Computed values

We ran r²SCAN on In<sub>2</sub>IrO<sub>6</sub> (Pnnm) and found that its Neel temperature is 61 K, its mean field temperature is 249 K and its Curie Weiss temperature is -258 K.
When Cl<sub>12</sub>Cs<sub>4</sub>Mn<sub>3</sub>Sn (Im-3m) is calculated with r2SCAN+U+rVV10, the Neel temperature is 47 K, the mean field temperature is 73 K, the Curie Weiss temperature is -70 K, the magnon bandwidth is 7.6 meV and the fastest magnon speed is 3.5 km/s.
When Sr2TaVO6 (I4/m) is calculated with r²SCAN, the Neel temperature is 118 K, the mean field temperature is 155 K, the Curie Weiss temperature is -164 K, the magnon bandwidth is 43 meV, the fastest magnon speed is 26 km/s and the slowest magnon speed is 17 km/s.
We ran r²SCAN on FeGeHf<sub>2</sub> (P2<sub>1</sub>/m) and found that its Neel temperature is 491 K, its mean field temperature is 689 K, its Curie Weiss temperature is -590 K, its magnon bandwidth is 351 meV and its fastest magnon speed is 120 km/s.
We ran r2SCAN+U on BeMnO<sub>6</sub>Si<sub>2</sub> (C2/c) and found that its Neel temperature is 5.8 K, its mean field temperature is 11 K, its Curie Weiss temperature is 6.1 K, its magnon bandwidth is 2.1 meV, its fastest magnon speed is 0.19 km/s and its slowest magnon speed is 0.16 km/s.
When MgAlCrS4 (Imma) is calculated with r²SCAN, the Neel temperature is 54 K, the mean field temperature is 111 K, the Curie Weiss temperature is 59 K, the magnon bandwidth is 39 meV, the fastest magnon speed is 4.1 km/s and the slowest magnon speed is 1.8 km/s.
We ran r2SCAN+U on FeKO<sub>4</sub>Pd (P2/m) and found that its Neel temperature is 19 K, its mean field temperature is 40 K, its Curie Weiss temperature is 11 K, its magnon bandwidth is 8.7 meV, its fastest magnon speed is 1.2 km/s and its slowest magnon speed is 0.29 km/s.
We ran r²SCAN on MnO<sub>8</sub>Pd<sub>2</sub>Zn<sub>2</sub> (C2/m) and found that its Neel temperature is 6.8 K, its mean field temperature is 16 K and its Curie Weiss temperature is 5.3 K.
When MgMnS<sub>4</sub>Sc (C2/c) is calculated with r²SCAN, the Neel temperature is 96 K, the mean field temperature is 142 K, the Curie Weiss temperature is 17 K, the magnon bandwidth is 31 meV, the fastest magnon speed is 9.4 km/s and the slowest magnon speed is 4.2 km/s.
When MnO<sub>3</sub>Se (P2<sub>1</sub>/c) is calculated with r2SCAN+U, the Neel temperature is 9.1 K, the mean field temperature is 25 K and the Curie Weiss temperature is -46 K. Experimentally, MnO3Se (orthorhombic, distorted perovskite type, Pnma) has a Curie-Weiss temperature of -80 K. Experimentally, MnO3Se (distorted perovskite, Pnma) has a Néel temperature of 53.5 K (neutron powder diffraction).
When BiCrO3 (C2/c) is calculated with r2SCAN+U, the Neel temperature is 67 K, the mean field temperature is 106 K, the Curie Weiss temperature is -96 K, the magnon bandwidth is 20 meV, the fastest magnon speed is 7.8 km/s and the slowest magnon speed is 2.7 km/s. Measurements on it find a Néel temperature of 109 K and a Curie-Weiss temperature of -351 K (C2/c, fit 250-400 K, Curie-Weiss fit).
We ran r²SCAN on MnRuSnTi (I-4m2) and found that its Neel temperature is 421 K, its mean field temperature is 576 K, its Curie Weiss temperature is -863 K and its magnon bandwidth is 91 meV.
We ran r2SCAN+U on CuO<sub>7</sub>Ra<sub>2</sub>Si<sub>2</sub> (P-42<sub>1</sub>m) and found that its Neel temperature is 8.8 K, its mean field temperature is 17 K, its Curie Weiss temperature is -17 K, its magnon bandwidth is 8.6 meV, its fastest magnon speed is 5.5 km/s and its slowest magnon speed is 0.77 km/s.
When Sn2VF6 (P-3m1) is calculated with r2SCAN+U, the Neel temperature is 3.8 K, the mean field temperature is 5.2 K, the Curie Weiss temperature is 0.30 K, the magnon bandwidth is 1.1 meV and the fastest magnon speed is 0.29 km/s.
We ran r²SCAN on AcCrO<sub>4</sub>Sr (I4mm) and found that its Neel temperature is 146 K, its mean field temperature is 352 K, its Curie Weiss temperature is -361 K, its magnon bandwidth is 62 meV and its fastest magnon speed is 26 km/s.